Computed values

crystal; symmetry; system; observed; theory; remark; result
Sr2Cu2HgO2Se2; I4/mmm; -; -; r²SCAN; -; E_form -1.26 eV atom⁻¹
Cu5Sn; R32; -; -; MACE-MPA-0 (machine-learned potential); -; lowest optical-branch frequency at the BZ center (negative for an imaginary mode) 79.15 cm-1
scheelite-type YTaO4; -; V_Y; -; r2SCAN with HSE06 band edges; further charges may be stable; 300 K emission peak width (FWHM) for capture of a CBM electron by the -2 charge state 0.76 eV
Mg2NF; R-3m; -; -; HSE; -; "theoretical minimum vertical gap between the valence and conduction bands 2.04 eV; bandgap calculated with spin–orbit coupling (SOC) 2.03 eV"
V2CTe2; P-3m1; -; -; r2SCAN+rVV10; -; "PDOS(EF) of vanadium 3d orbitals per eV per atom of V 0.76; PDOS(EF) of carbon 2p orbitals per eV per atom of C 0.037; PDOS(EF) of tellurium 5s orbitals per eV per atom of Te 0.007; PDOS(EF) of tellurium 5p orbitals per eV per atom of Te 0.20"
alpha-ZnP2; P4_32_12; -; bulk modulus 63.6 GPa (by ultrasound, on a single crystal); r²SCAN; -; "rate of change of the top mode's frequency with pressure 5.3 cm-1/GPa; mode Grüneisen parameter of the highest-frequency phonon 0.86; lowest Grüneisen parameter among modes from 50 cm-1 upward -0.3; bulk modulus 77 GPa"
Ba3Fe2PtO9; P-3m1; -; -; r2SCAN+U; -; "size of the spin moment per iron atom with spin-orbit interaction included 3.82 μB; size of the spin moment per platinum atom with spin-orbit interaction included 0.54 μB"
CuI2O6; P2_1; Au_Cu, 1/4 substitution; -; r2SCAN+rVV10; -; "total spin magnetic moment of the cell 2 μB; max. atomic spin moment ms 0.702 μB"
K2MgRuH6; P-3m1; -; -; r²SCAN; -; "rms atomic displacement of potassium per Cartesian direction at 298 K 0.152 Å; rms atomic displacement of magnesium per Cartesian direction at 298 K 0.120 Å; rms atomic displacement of ruthenium per Cartesian direction at 298 K 0.104 Å; rms atomic displacement of hydrogen per Cartesian direction at 298 K 0.183 Å"
65.3Al2O3·34.7SiO2 glass; -; -; -; r2SCAN with HSE06's shift; a learned potential made the glass; "theoretical Tauc optical gap 5.923 eV; n (λ = 633 nm) 1.644"
Nb4Mn; I4/m; (001) biaxial strain, ε = +3%; -; r²SCAN; -; lowest optical-branch frequency at the BZ center (negative for an imaginary mode) 147.2 cm-1
SrNi5Ge2; Immm; -; -; r²SCAN; -; "elastic stiffness constant C11 167 GPa; elastic stiffness constant C12 84.9 GPa; elastic stiffness constant C13 86.0 GPa; elastic stiffness constant C22 242 GPa; elastic stiffness constant C23 63.3 GPa; elastic stiffness constant C33 199 GPa"